Experimental results

CeNi12B6 (Cmc21, Z = 4, diffraction) by measurement -> cell volume 786.3 Å³
Ti4C2S2 (hexagonal, P63/mmc, 8 atoms per cell) by measurement -> cell volume 99.94 Å³
RbAgO (I4/mmm, 24 atoms per cell, diffraction) by measurement -> cell volume 569.8 Å³
HoGe2Pt (Immm, Z = 8, diffraction) by measurement -> cell volume 604 Å³
C18H10Cl8CuF4N2S2 (P-1, 45 atoms per cell, 293 K, diffraction) by measurement -> cell volume 666.3 Å³
Gd3GaO6 (Cmc21, 40 atoms per cell, diffraction) by measurement -> cell volume 555.7 Å³
RbLuO2 (R-3m, hexagonal axes, Z = 3, diffraction) by measurement -> cell volume 191.7 Å³
FeTi2O4 (spinel, Fd-3m, 56 atoms per cell) by measurement -> cell volume 607.6 Å³
ZrNI (R-3m, hexagonal axes, Z = 6, single crystal, single-crystal X-ray diffraction) by measurement -> cell volume 375.7 Å³
Ni2P (Fe2P type, P-62m, 9 atoms per cell) by measurement -> cell volume 99.88 Å³
InCuSe2 (I-42d, Z = 4, diffraction) by measurement -> cell volume 387.8 Å³
MgFe2O4 (magnesioferrite, Fd-3m, Z = 8) by measurement -> cell volume 588.7 Å³
Rh3Nb (L1_2, Pm-3m, Z = 1) by measurement -> cell volume 57.74 Å³
AgCl (NaCl type, Fm-3m, Z = 4) by measurement -> cell volume 171.9 Å³
Be13Mg (D2_3, Fm-3c, Z = 8) by measurement -> cell volume 1057 Å³
UO (rock salt, Fm-3m, Z = 4, sample also contained U) by measurement -> cell volume 119.8 Å³
V3Si (A15 cubic, Pm-3n, 8 atoms per cell, 300 K, powder XRD) by measurement -> cell volume 105.4 Å³
LaPt3P (tetragonal antiperovskite, P4/nmm, 10 atoms per cell, 300 K, powder XRD) by measurement -> cell volume 181.6 Å³
C7H5ClN2O2 (P-1, 34 atoms per cell, 298 K, diffraction) by measurement -> cell volume 409.9 Å³
AgB(CN)4 (cubic, P-43m, Z = 1) by measurement -> cell volume 188.3 Å³
PrMn2Si2 (ThCr2Si2 type, I4/mmm, 10 atoms per cell, powder, 293 K, neutron diffraction) by measurement -> cell volume 171.5 Å³
InBi (B10, P4/nmm, Z = 2) by measurement -> cell volume 120 Å³
NpPd3 (P63/mmc, Z = 4) by measurement -> cell volume 274.9 Å³
LaTiO3 (Pnma, Z = 4, diffraction) by measurement -> cell volume 250.4 Å³